First-principles data

When fcc platinum is calculated with GFN1-xTB (tight binding), the volume is 17.3 Å3/atom. Experimentally, Pt (Fm-3m) has a volume of 15.08 Å³/atom (diffraction).

We ran r2SCAN+rVV10 on hexagonal Ba2TiNbS6 [P-6m2] and found that its volume is 23.1 Å3/atom.

When orthorhombic SrCaCdSb2 [Cmc2_1] is calculated with HSE06, the volume is 31.6 Å3/atom.

When CdZnGeO4 [I212121] is calculated with r2SCAN, the volume is 13.1 Å3/atom.

We ran r2SCAN on AcBO3 [P21/m] and found that its volume is 14.0 Å3/atom.

When monoclinic Fr2CeI4Br2 [C2/m] is calculated with r2SCAN+rVV10, the volume is 43.5 Å3/atom.

We ran r2SCAN+rVV10 on rhombohedral LiGeBr3 [R-3] and found that its volume is 26.5 Å3/atom.

When tetragonal iridium(IV) oxide [P4_2/mnm] is calculated with r2SCAN, the volume is 10.6 Å3/atom. Experimentally, it has a volume of 10.68 Å³/atom (diffraction).

When cubic CsGeI3 [Pm-3m] is calculated with r2SCAN+rVV10, the volume is 40.6 Å3/atom. When CsGeI3 (R3m) is measured, the volume is 42.79 Å³/atom (293 K, diffraction).

We ran r2SCAN+rVV10 on Mg4P2Te [R-3m] and found that its volume is 21.2 Å3/atom.

When MgCd2HgS4 [Cm] is calculated with r2SCAN, the volume is 24.9 Å3/atom.

We ran r2SCAN+rVV10 on CuHgPS4 [Pna21] and found that its volume is 20.3 Å3/atom.

We ran revPBE on rhombohedral calcium subnitride [R-3m] ((0001)-plane biaxial strain: +0.75%) and found that its volume is 24.6 Å3/atom. Experimentally, unstrained Ca2N (R-3m) has a volume of 24.02 Å³/atom (298 K, diffraction).

We ran r2SCAN+U on Ca2NiIrO6 [P21/c] and found that its volume is 11.3 Å3/atom.

We ran r2SCAN+rVV10 on CsSb [P21/c] and found that its volume is 45.9 Å3/atom. In the lab, CsSb (P212121) shows a volume of 46.16 Å³/atom (diffraction).

When anhydrite (anhydrous calcium sulfate) [Cmcm] is calculated with r2SCAN, the volume is 12.7 Å3/atom. When CaSO4 (Cmcm) is measured, the volume is 12.71 Å³/atom (diffraction).

When tetragonal Zr4NiCu [I422] is calculated with r2SCAN, the volume is 18.6 Å3/atom.

We ran RPBE on tetragonal TiMoN [I-4m2] and found that its volume is 12.2 Å3/atom.

We ran r2SCAN on monoclinic In2Te4O11 [C2/c] (NSP calculation) and found that its volume is 14.2 Å3/atom.

We ran r2SCAN on rhombohedral Na2TaNbO6 [R-3] and found that its volume is 12.8 Å3/atom.

We ran HSE06 on orthorhombic dilithium tungstate [Fmm2] and found that its volume is 10.7 Å3/atom. Experiment gives Li2WO4 (C2/c) a volume of 10.36 Å³/atom (diffraction).

We ran r2SCAN on tetragonal NaMnCrTe2 [P-4m2] and found that its volume is 30.0 Å3/atom.

When hcp yttrium [P6_3/mmc] is calculated with MEAM (force field), the volume is 33.2 Å3/atom. Experimentally, it has a volume of 33.01 Å³/atom (diffraction).

We ran PBEsol on Al2AsSb [P-4m2] (-1.2% uniaxial strain along [001]) and found that its volume is 25.9 Å3/atom.